Simulation summary

cubic WRu₂Ag [No. 225]
functional: PBEsol
bulk elastic modulus: 277 GPa

chalcopyrite Ga₀.₅Al₀.₅P
functional: PBEsol
bulk elastic modulus: 86 GPa

trigonal ordered Hg₀.₅Mg₀.₅S [No. 156]
functional: PBEsol
bulk elastic modulus: 58 GPa

monoclinic TlAl₂SbO₆ [No. 12]
functional: r2SCAN+rVV10
bulk elastic modulus: 77 GPa

tetragonal CaCo₂P₂ [No. 139]
functional: r2SCAN
bulk elastic modulus: 100 GPa

orthorhombic ordered Hf₁.₅Zr₀.₅Ni [No. 42]
functional: PBE
bulk elastic modulus: 129 GPa

rhombohedral Bi [R-3m]
functional: PET-OMAD-S (machine-learned potential)
bulk elastic modulus: 34 GPa
measured: bulk modulus = 31.5 GPa (I)

tetragonal ordered Mg₀.₅Cd₀.₅Se [No. 115]
functional: PET-MAD-S 1.6 (machine-learned potential)
bulk elastic modulus: 48 GPa

tetragonal B₂AlPSb₂ [No. 119]
functional: PET-OMat-S (machine-learned potential)
bulk elastic modulus: 85 GPa

rock-salt CsF [Fm-3m], at 3 GPa
functional: PBE
bulk elastic modulus: 35 GPa
measured: CsF (NaCl structure, Fm-3m) at ambient pressure: bulk modulus = 23.89 GPa (298 K, from single-crystal elastic constants)

BeSO4 [I-4]
functional: PBEsol
bulk elastic modulus: 32 GPa

tetragonal GdAgSb₂ [No. 129]
functional: r2SCAN
bulk elastic modulus: 69 GPa

triclinic ordered Mg₀.₅Cd₀.₅CO₃ [No. 2]
functional: r2SCAN
bulk elastic modulus: 108 GPa

trigonal thallous arsenate [No. 147]
functional: r2SCAN+rVV10
bulk elastic modulus: 15 GPa

tetragonal AlBP₂ [No. 115], -2.25% biaxial strain in the (110) plane
functional: PBEsol
bulk elastic modulus: 128 GPa

LiMg2Ag3 [P-3m1]
functional: PBE
bulk elastic modulus: 56 GPa

tetragonal CsInPo₂ [No. 140]
functional: r2SCAN+rVV10
bulk elastic modulus: 18 GPa

hexagonal tripotassium antimonide [No. 194]
functional: PET-OMAD-S (machine-learned potential)
bulk elastic modulus: 12 GPa

rhombohedral lithium selenoindate [No. 166]
functional: PBE
bulk elastic modulus: 41 GPa

hexagonal ordered Hf₀.₂₅Zr₀.₇₅N [No. 187]
functional: r2SCAN
bulk elastic modulus: 263 GPa

hcp lanthanum metal
functional: PBEsol
bulk elastic modulus: 27 GPa
measured: La (4-layer polytype, P63/mmc): bulk modulus = 27.9 GPa (CRC handbook value)

tetragonal Ca₂ZnN₂ [No. 139]
functional: PBEsol
bulk elastic modulus: 88 GPa

monoclinic ordered Ta₀.₅Nb₀.₅P [No. 7]
functional: PBEsol
bulk elastic modulus: 212 GPa

L12 Pt3In [Pm-3m]
functional: PBEsol
bulk elastic modulus: 229 GPa

cubic B₄Sb₃P [No. 215]
functional: PBEsol
bulk elastic modulus: 118 GPa

B2 BePd [Pm-3m]
functional: LDA
bulk elastic modulus: 207 GPa

tetragonal HfCoC₂ [No. 129]
functional: r2SCAN
bulk elastic modulus: 271 GPa

rock-salt sodium fluoride, at 6 GPa
functional: PET-OMAD-S (machine-learned potential)
bulk elastic modulus: 73 GPa
measured: NaF (cubic, Fm-3m) at ambient pressure: bulk modulus = 49 GPa (293 K, polycrystal average from single-crystal data)

hexagonal HfTi₂NbN₄ [No. 187]
functional: PBEsol
bulk elastic modulus: 296 GPa

cubic carbon [No. 227], at 12 GPa
functional: PBEsol
bulk elastic modulus: 494 GPa
measured: C (diamond, Fd-3m) at ambient pressure: bulk modulus = 442 GPa (isothermal)

Rh3Sn [I4/mmm]
functional: r2SCAN
bulk elastic modulus: 222 GPa

CsLiZrSe3 [Cmcm], no spin
functional: r2SCAN
bulk elastic modulus: 32 GPa